hexagonal Hf6WBi2 in P-62m, No. 189 was studied in r2SCAN meta-GGA, where its calculated SOC-corrected band gap equals 0.00 eV.
Within HSE06 hybrid DFT, cubic Fr2TlYbF6 in Fm-3m, No. 225 is found to have a calculated minimum direct energy gap of 4.76 eV.
tetragonal Zr2TiGa in P4/mmm, No. 123 was studied in r2SCAN meta-GGA, where its volume-normalised absorption cross-section of a small spherical particle in water over 400–700 nm equals 13 μm²/μm³ and its volume-normalised absorption cross-section of a small spherical particle in water over 700–1350 nm equals 4.4 μm²/μm³.
Within HSE06 hybrid DFT, PbSc2RuO6 in R3 is found to have a calculated VBM–CBM gap of 1.38 eV.
Within r2SCAN meta-GGA, monoclinic Ti2V5Mo2 in C2/m, No. 12 is found to have a Vzz(Ti) of 1.47 ×10²¹ V/m², a quadrupole asymmetry parameter for titanium of 0.92, an unsigned quadrupole coupling constant (QCC) of Ti of 8.77 MHz, a highest nuclear quadrupole resonance frequency of titanium of 1.71 MHz, a Vzz(Mo) of 2.22 ×10²¹ V/m² and a quadrupole asymmetry parameter for molybdenum of 0.80.
Within HSE06+SOC, electrons in monoclinic CoSb2 in P21/c is found to have a thermopower at 600 K for a doping level of 1e+18 cm⁻³ of 6 uV/K, a thermopower at 600 K for a doping level of 1e+19 cm⁻³ of 5 uV/K, a thermopower at 600 K for a doping level of 1e+20 cm⁻³ of -7 uV/K and a thermopower at 600 K for a doping level of 1e+21 cm⁻³ of -68 uV/K.
Within HSE06 hybrid DFT, ReRuRhGe in F-43m is found to have a min. optical phonon freq. at Γ (imag. as negative) of -212.4 cm-1.
monoclinic Ca4GdO(BO3)3 in Cm, No. 8 was studied in rev-vdW-DF2, where its bulk modulus K equals 103 GPa.
rhombohedral B12Se5 in R32, No. 155 was studied in a learned potential, on a structure that the potential relaxed and DFT didn't, where its mean atomic volume of the structure optimised with a machine-learned potential and not with DFT equals 12.24 Å³/atom, its ΔEf with both energy and relaxation from an ML potential instead of DFT equals -0.032 eV per atom and its MLIP energy above competing phases (MLIP-relaxed structure, no DFT relaxation) equals 183 meV atom⁻¹.
Ag_Zn in monoclinic Ag2ZnIn2S5 in Cm, No. 8 (defect formation energy minimized over growth conditions) was studied in r2SCAN with HSE06 band edges, where its formation energy with the Fermi level at midgap equals 0.13 eV.
The (011) surface of Zr7S12 in P-1 (ending in 2 S over 2 Zr and, on the other side, ending in 2 S over 2 S, 2 Zr, 2 S and 2 Zr) was studied in r2SCAN meta-GGA, where its mean surface energy γ equals 0.63 J/m² and its tensile surface stress averaged over both faces and all in-plane directions equals 0.6 N/m.
C20H18N4 in P-1 was studied in r2SCAN+rVV10, where its energy above the ground-state hull equals 205 meV atom⁻¹, its energy of cohesion equals 5.11 eV per atom and its density equals 1.35 g/cm^3.
Within r2SCAN meta-GGA, tetragonal ScZrFeNi in P4mm, No. 99 (remark: metallic, and in good metals electrons carry most of the heat) is found to have a B/G of 2.22, a longitudinal sound velocity of 5.17 km/s, a transverse elastic wave velocity vt of 2.74 km/s, an average elastic wave velocity vm of 3.07 km/s, a Debye temperature (ΘD) of 362 K and a κ_min of 0.93 W/(m K).
LaNiC2 in Cc was studied in r2SCAN meta-GGA, where its absorptive part of the interband relative permittivity at 0.5 eV equals 34, its absorptive part of the interband relative permittivity at 0.75 eV equals 25, its absorptive part of the interband relative permittivity at 1 eV equals 15, its absorptive part of the interband relative permittivity at 1.25 eV equals 10, its absorptive part of the interband relative permittivity at 1.5 eV equals 7.3 and its absorptive part of the interband relative permittivity at 2 eV equals 16.
rhombohedral CdIn4P4S in R3m, No. 160 was studied in r2SCAN+rVV10 (remark: without LO-TO splitting), where its maximum zone-center phonon frequency (no LO-TO splitting) equals 335 cm-1.
Within r2SCAN meta-GGA, Tl3CO3F in P63/m is found to have a hole eff. mass (directional harmonic avg.) of 2.120 m_0.
Within rev-vdW-DF2, trigonal MoSn3Se8 in P-3m1, No. 164 is found to have an average volume per atom of 24.7 Å³/atom.
Within r2SCAN+rVV10 with HSE06 band edges, CuAu3(100) [Pm-3m] on top of barium tungstate (001) [I41/a] (remark: this method failed a lab check: a barrier's change between two metals on one substrate) is found to have a Schottky barrier to the conduction band of 2.03 eV and a Schottky barrier to the valence band of 4.18 eV.
tetragonal Y2Ni3RhP4 in P-4m2, No. 115 was studied in r2SCAN meta-GGA, where its calculated VBM–CBM gap equals 0.00 eV.
Within r2SCAN meta-GGA, CaLaAgZn in F-43m is found to have a R at λ = 450 nm of 40 %, a R at λ = 550 nm of 59 %, a R at λ = 633 nm of 52 % and a R at λ = 650 nm of 52 %.
Within r2SCAN meta-GGA, hexagonal SrIr6Ge3Si in P-6m2, No. 187 is found to have a worst-axis resistivity scaling figure of merit ρ0 × λ of 22.2 ×10⁻¹⁶ Ω m².
hafnium oxide with a crystalline NbTi overlayer, interfacial oxygen 2 nm⁻² was studied in r2SCAN with HSE06 band edges (remark: a learned potential made the glass; doubtful), where its Schottky barrier to the valence band equals 4.348 eV.
Within r2SCAN+U, monoclinic Zn2VWO6 in P21/c, No. 14 is found to have a hole effective mass along [010] of 1.5 m_0, an effective mass of holes at 3° to the a-axis of 1.6 m_0 and a hole effective mass at 3° from the normal to the ab plane of 8.5 m_0.
Within r2SCAN meta-GGA, NaNpO2(CO3) in Pmn21 is found to have an energy above the ground-state hull of 0.0 meV atom⁻¹, an energy of cohesion of 5.87 eV per atom, a density of 5.14 g/cm^3 and a spin-orbit-corrected formation energy per atom of -2.466 eV per atom. In experiments on it, the formation enthalpy is -1886 kJ/mol (298.15 K, solution calorimetry in 1.00 M HCl).